{"compound": "ZrGeO4", "space_group": "I41/a", "method": "r²SCAN", "mean linear thermal expansion at 300 K [ppm/K]": 4.8, "mean linear thermal expansion from 300 to 1000 K [ppm/K]": 6.2, "fully quasi harmonic thermal expansion at 300 K [ppm/K]": 4.9, "mean Gruneisen parameter at 300 K": 1.13, "thermal pressure at 300 K [MPa/K]": 3.2, "zero point swelling [% of volume]": 0.65}
{"compound": "BaCu2S2", "space_group": "Pnma, #62", "method": "r²SCAN", "mean linear thermal expansion at 300 K [ppm/K]": 23.0, "mean Gruneisen parameter at 300 K": 2.37, "thermal pressure at 300 K [MPa/K]": 4.8, "zero point swelling [% of volume]": 0.68, "volume at 300 K [Å³/atom]": 19.69, "density at 300 K [g/cm³]": 5.54, "observed": "volume = 19.51 Å³/atom (diffraction)"}
{"compound": "CrB-type niobium monoboride", "space_group": "Cmcm, #63", "method": "r²SCAN", "mean linear thermal expansion at 300 K [ppm/K]": 5.0, "mean linear thermal expansion from 300 to 1000 K [ppm/K]": 6.2, "fully quasi harmonic thermal expansion at 300 K [ppm/K]": 5.1, "mean Gruneisen parameter at 300 K": 1.50, "thermal pressure at 300 K [MPa/K]": 4.0, "zero point swelling [% of volume]": 0.57, "observed": "linear thermal expansion coefficient = 12.9 10⁻⁶/K (δ, CrB type)"}
{"compound": "La5Ru3Al2", "space_group": "I2_13, #199", "method": "r²SCAN", "mean linear thermal expansion at 300 K [ppm/K]": 12.0, "mean linear thermal expansion from 300 to 1000 K [ppm/K]": 12.3, "fully quasi harmonic thermal expansion at 300 K [ppm/K]": 12.9, "mean Gruneisen parameter at 300 K": 1.57, "thermal pressure at 300 K [MPa/K]": 2.6, "zero point swelling [% of volume]": 0.29}
{"compound": "Zr4N", "space_group": "Cmce, #64", "method": "r²SCAN", "mean linear thermal expansion at 300 K [ppm/K]": 5.0, "mean linear thermal expansion from 300 to 1000 K [ppm/K]": 5.4, "fully quasi harmonic thermal expansion at 300 K [ppm/K]": 5.1, "mean Gruneisen parameter at 300 K": 0.91, "thermal pressure at 300 K [MPa/K]": 1.7, "zero point swelling [% of volume]": 0.29}
{"compound": "Hg3BeTe4", "space_group": "P-43m, #215", "method": "r²SCAN+rVV10", "mean linear thermal expansion at 300 K [ppm/K]": 7.1, "mean linear thermal expansion from 300 to 1000 K [ppm/K]": 7.6, "fully quasi harmonic thermal expansion at 300 K [ppm/K]": 7.4, "mean Gruneisen parameter at 300 K": 0.78, "thermal pressure at 300 K [MPa/K]": 0.99, "zero point swelling [% of volume]": 0.40}
{"compound": "La3Pt4Zn4", "space_group": "Immm", "method": "r²SCAN", "mean linear thermal expansion at 300 K [ppm/K]": 13.0, "mean linear thermal expansion from 300 to 1000 K [ppm/K]": 13.3, "fully quasi harmonic thermal expansion at 300 K [ppm/K]": 14.2, "mean Gruneisen parameter at 300 K": 1.94, "thermal pressure at 300 K [MPa/K]": 3.9, "zero point swelling [% of volume]": 0.32}
{"compound": "rhombohedral antimony", "method": "r²SCAN+rVV10", "mean linear thermal expansion at 300 K [ppm/K]": 12.0, "fully quasi harmonic thermal expansion at 300 K [ppm/K]": 13.3, "electrons part of thermal expansion [ppm/K]": -0.2, "mean Gruneisen parameter at 300 K": 0.94, "thermal pressure at 300 K [MPa/K]": 1.2, "zero point swelling [% of volume]": 0.20, "observed": "linear thermal expansion coefficient = 11 10⁻⁶/K (polycrystal, 298 K, CRC Handbook value), Grüneisen parameter = 0.92 (from cV/beta extrapolated to 0 K)"}
{"compound": "InAlP2", "space_group": "P-4m2, #115", "method": "r²SCAN", "mean linear thermal expansion at 300 K [ppm/K]": 4.3, "mean linear thermal expansion from 300 to 1000 K [ppm/K]": 5.1, "fully quasi harmonic thermal expansion at 300 K [ppm/K]": 4.3, "mean Gruneisen parameter at 300 K": 0.64, "thermal pressure at 300 K [MPa/K]": 0.99, "zero point swelling [% of volume]": 0.45}
{"compound": "barium dititanate", "space_group": "C2, #5", "method": "r²SCAN", "mean linear thermal expansion at 300 K [ppm/K]": 10.2, "fully quasi harmonic thermal expansion at 300 K [ppm/K]": 11.0, "mean Gruneisen parameter at 300 K": 1.54, "thermal pressure at 300 K [MPa/K]": 3.9, "zero point swelling [% of volume]": 0.67, "volume at 300 K [Å³/atom]": 12.93, "observed": "volume = 12.70 Å³/atom (293 K, diffraction)"}
{"compound": "BaGa4O7", "space_group": "P6_3/m, #176", "method": "r²SCAN", "mean linear thermal expansion at 300 K [ppm/K]": 6.2, "mean linear thermal expansion from 300 to 1000 K [ppm/K]": 7.6, "fully quasi harmonic thermal expansion at 300 K [ppm/K]": 6.3, "mean Gruneisen parameter at 300 K": 1.10, "thermal pressure at 300 K [MPa/K]": 2.7, "zero point swelling [% of volume]": 0.68}